K2HCl (space group P4/mmm) (temperature: 600, doping: 21) was studied in scattering in proportion to the density of states in r²SCAN with spin-orbit coupling, where its thermoelectric power for 10²¹ electrons/cm³ at 600 K assuming a relaxation time inversely proportional to the density of states equals -39 uV/K and its thermoelectric power for 10²¹ holes/cm³ at 600 K assuming a relaxation time inversely proportional to the density of states equals 240 uV/K.

YAgTe2 (space group P3m1) was studied in r²SCAN+rVV10, where its effective mass of electrons equals 0.68 m_0.

AgCaBr3 (space group R-3c) (temperature: 300) was studied in PET-OMAD, anharmonic (SCPH), static frequency at 300 K (on a structure that the potential relaxed and DFT didn't), where its static frequency of the lowest-lying zone-centre optic mode at 300 K by SCPH with a machine-learning interatomic potential equals -12 cm-1.

In the lab, K6HgS4 (P63mc) shows a volume of 29.95 Å³/atom (diffraction). K6HgS4 (space group P63mc) was studied in HSEsol, where its V/N equals 29.4 Å^3/atom.